Computed values

crystal; symmetry; case; functional; remark; top zone-centre optical mode [cm-1]; experimental value
MoP; P-6m2; +3% biaxial strain in the (11-20) plane; DFT (PBEsol); without LO-TO splitting; 386; unstrained MoP (P-6m2): highest zone-centre phonon = 409 cm⁻¹ (single crystal, Raman at room temperature)
ordered CdSe0.25Te0.75; Amm2; -; DFT (r2SCAN); without LO-TO splitting; 163; -
BaCaGa4O8; Imm2; -; DFT (r2SCAN); without LO-TO splitting; 781; -
BrCrSe; P3m1; -; rVV10; without LO-TO splitting; 281; -
HfNbPbTi; P4mm; -; PET-MAD-S 1.6 (machine-learned potential); without LO-TO splitting; 230; -
Pd7Pt2; P-62m; -; PET-OMAD-S (machine-learned potential); without LO-TO splitting; 208; -
Mn4Pd; I4/mmm; -; PET-OMat-S (machine-learned potential); "not the ground state; without LO-TO splitting"; 245; -
Mg2PdSc2; I4/mmm; -; DFT (r2SCAN); without LO-TO splitting; 272; -
Ba6MgAg; I4/mmm; -; hybrid DFT (HSE06); without LO-TO splitting; 149; -
Ag2F6Zr; P42/mnm; -; DFT (r2SCAN); "has imaginary modes; without LO-TO splitting"; 577; -
orthorhombic perovskite NdO3Rh; -; -; DFT (r2SCAN); without LO-TO splitting; 616; -
ZnCd2Al3Bi3Se3; Cm; -; SevenNet-0 (machine-learned potential); without LO-TO splitting; 340; -
Ca3CrO6; R3; -; MACE-MPA-0 (machine-learned potential); without LO-TO splitting; 643; -
InBiSb2O8; I-4; -; CHGNet 0.3.0+D3(BJ) (machine-learned potential); without LO-TO splitting; 632; -
AgLiS; F-43m; -; MACE-MPA-0 (machine-learned potential); without LO-TO splitting; 223; -
Ba2NiZn; R3m; -; DFT (r2SCAN); without LO-TO splitting; 151; -
TaTi2; Cmmm; -; SevenNet-l3i5 (machine-learned potential); "doubtful: it relaxed to a cell whose proportions differ from the given one's by over 8%; without LO-TO splitting"; 142; -
fluorite-type AuIn2; -; -0.75% uniaxial strain along [110]; hybrid DFT (HSE06); without LO-TO splitting; 119; -
GeO8P2Pb; C2/c; -; DFT (r2SCAN); without LO-TO splitting; 1189; -
Pt2Ta; I4/mmm; -; WC; without LO-TO splitting; 185; -
K4NiPtSe4; Cm; -; SevenNet-l3i5 (machine-learned potential); without LO-TO splitting; 220; -
FeO8Rh3Zn2; R-3m; -; r2SCAN+U; without LO-TO splitting; 630; -
ZrZnSn2; P4/mmm; -; hybrid DFT (HSE06); without LO-TO splitting; 184; -
HfO4Sn; I41/amd; -; DFT (PBEsol); without LO-TO splitting; 838; -